Computed values

[r2SCAN+U] LaMn3Sc4O12 (Im-3): K_0 = 188 GPa
[optB86b-vdW] A15 Cr3Pt (Pm-3n): average DOS within approximately ±0.2 eV of the Fermi level = 1.530 states/eV per atom
[HSE06] K2ZnSnO4 (I-4): calculated electronic band gap = 3.47 eV
[r2SCAN+U] NiCo2SiO4 (Cm), 600 K: cubic anharmonic force as a percentage of the harmonic force at classical thermal displacements = 25, percentage contribution of four-phonon processes to the scattering of heat-carrying phonons = 14, Wigner coherence term as a percentage of total κ_L = 9
[r2SCAN] Sc5Ag4Au (P4/mmm): d_NN(Sc–Au) = 2.93 Å, d_NN(Sc–Ag) = 2.95 Å
[r2SCAN] CaCuF6 (C2/m): spacing between the uppermost valence band and the next one of like spin = 0.41 eV
[r2SCAN+U] Sr2FeSnO6 (P4/mmm): d_NN(Fe–O) = 1.87 Å, d_NN(Sn–O) = 1.99 Å, d_NN(Sr–O) = 2.71 Å
[r2SCAN+SOC] ZnSnAs2 (P-4m2), electrons (remark: The undoped crystal's own electrons and holes change the coefficient by 10 μV/K or more up to 10¹⁸ per cm³ at 600 K and up to 10¹⁹ at 900 K, and the second set's often at heavier doping and lower temperature too. Those values hang on the gap, and on giving electrons and holes the same relaxation time. r2SCAN usually makes a gap too narrow. HSE06 gives these bands a gap of 0.42 eV): highest power factor normalised by the relaxation time at room temperature with a Seebeck coefficient of magnitude no less than 100 microvolts per K = 3.2 ×10¹⁰ W/(m K² s), highest power factor normalised by the relaxation time at 900 K with a Seebeck coefficient of magnitude no less than 100 microvolts per K = 22 ×10¹⁰ W/(m K² s)
[r2SCAN] ZrCoIrIn(111) slab (F-43m), terminated by Co over In: WF = 3.75 eV
[mBEEF] TaAl2 (P4/nmm): E_f = 0.31 eV atom⁻¹
[r2SCAN] orthorhombic ZnSb: electronic dielectric constant = 21.7, ε_ionic = 5.18, refraction index = 4.66, birefringence Δn = 0.454, sub-gap reflectivity R = 0.418, electronic polarisability = 10.2 Å³ per formula unit; vs experimental value: refractive index 4.25 (single crystal, along b, polarised mid-infrared interference fringes)
[HSE06] zinc-blende CdTe (F-43m), As on Te's site next to Cl on Te's site: binding energy E_b (E_F = E_v + E_g/2, energy cost of separating the pair) = 0.38 eV, binding energy E_b (n-type limit, E_F = E_c, energy cost of separating the pair) = 0.38 eV, binding energy E_b (neutral pair from neutral constituents, energy cost of separating the pair) = 1.74 eV
[r2SCAN+rVV10] Ia-3 Mg3P2(110) on Pm-3m BaSnO3(110): interface separation energy = 1.97 J/m^2, minimum atom–atom distance between film and substrate = 1.95 Å, interfacial dipole = 0.590 eV
[r2SCAN] BaLa5In2 (P4/mmm): K_0 = 31 GPa
[r2SCAN] HfMoN2 (Pnma): magnetic moment per atom = 0.00 μB per atom
[r2SCAN+rVV10] BaNiUSe3 (Cmcm): magnetic moment per atom = 0.33 μB per atom
[r2SCAN] Sc5Pd4Al (P4/mmm): ε″ (interband, 3 eV) = 6.2, ε″ (interband, 5 eV) = 13
[HSE06+SOC] vaterite-type YBO3 (C2/c), electrons: thermopower at 900 K for a doping level of 1e+18 cm⁻³ = -781 μV/K, thermopower at 900 K for a doping level of 1e+19 cm⁻³ = -583 μV/K, thermopower at 900 K for a doping level of 1e+20 cm⁻³ = -385 μV/K, thermopower at 900 K for a doping level of 1e+21 cm⁻³ = -194 μV/K
[r2SCAN] CsCaCuH4 (P2_1/m): pressure derivative of the band gap = 24.1 meV/GPa, calculated derivative of the band gap with respect to ln V = -0.57 eV, calculated hydrostatic deformation potential of the lowest direct gap (dE/d ln V) = -0.60 eV, hydrostatic bulk modulus = 23.8 GPa
[derived from HSE06, and from the study of self-trapping (r2SCAN, with the carrier's self-interaction removed), with any spin-orbit correction] KGaO2 (Pbca): calculated energy gap, corrected for any spin-orbit coupling, minus the depth of the self-trapped hole (STH) state measured from the VBM = 3.01 eV
[r2SCAN] Y2RuGeSi (C2/m): g(E_F) = 0.47 per eV per atom
[r2SCAN] YCr2C2 (Fddd): plasma energy = 1.98 eV, Fermi-surface rms average of v_F = 2.29 ×10⁵ m/s, electrical resistivity times electron MFP = 31.0 ×10⁻¹⁶ Ω m², lowest free-carrier plasma energy = 1.68 eV, maximum Drude plasma frequency = 2.29 eV, electrical resistivity times electron mean free path (ρ·λ) for transport along the best axis = 24.6 ×10⁻¹⁶ Ω m²
[r2SCAN] LaMg3Ga2 (Immm): ħω_p (intraband, unscreened) = 2.27 eV, lowest principal unscreened plasma frequency = 2.15 eV, lowest plasmon energy = 12.22 eV, solar-weighted absorptance of an optically thick sample = 39 %, visible transmittance T_vis at a film thickness of 10 nm = 15 %, spectral extent of optical hyperbolicity = 0.00 eV
[r2SCAN+rVV10] Fr2NaTlCl6 (Fm-3m): electron effective mass for density of states calculations = 0.46 mₑ, N_C (300 K) = 7.8e+18 cm^-3, spacing of the two lowest CBs = 4.09 eV, hole mass = 3.2 mₑ, hole DOS effective mass = 11 mₑ, N_v at room temperature = 8.9e+20 cm^-3
[r2SCAN] Au2HfAl (Fm-3m): mean atoms-in-molecules (AIM) basin volume for Au = 24.1 Å3, mean atoms-in-molecules (AIM) basin volume for Hf = 13.0 Å3, mean atoms-in-molecules (AIM) basin volume for Al = 9.7 Å3
[r2SCAN] Cs3(SeO4)F (I4/mcm): convex hull distance ΔE_hull = 0.0 meV atom⁻¹, cohesive energy E_c = 3.73 eV atom⁻¹, mass density = 4.61 g/cc
[r2SCAN] Sr4AgAuN2 (Amm2): E_f = -0.64 eV atom⁻¹
[r2SCAN+SOC] PdO2F (C2221), +3% biaxial strain in the (010) plane, other dimensions held: calculated electronic band gap = 0.00 eV
[HSE06] Ra2AcIrO6 (C2/m): calculated electronic band gap = 1.11 eV
[r2SCAN] Zr2PdPt (Pmn2_1): electric field gradient (EFG) V_zz at palladium nuclei = 8.94 ×10²¹ V/m², η of the EFG at Pd = 0.11, absolute value of eQV_zz/h at the palladium nucleus = 143 MHz, highest ν_NQR(Pd) = 42.7 MHz
[r2SCAN] Th3Co3Sb4(110) slab (I-43d): surface energy per unit area = 1.07 J/m^2
[r2SCAN] Ru2Ir (C2/m): plasma energy = 7.94 eV, Fermi-surface rms average of v_F = 6.64 ×10⁵ m/s, electrical resistivity times electron MFP = 5.39 ×10⁻¹⁶ Ω m², lowest free-carrier plasma energy = 7.19 eV, maximum Drude plasma frequency = 8.37 eV, electrical resistivity times electron mean free path (ρ·λ) for transport along the best axis = 4.56 ×10⁻¹⁶ Ω m²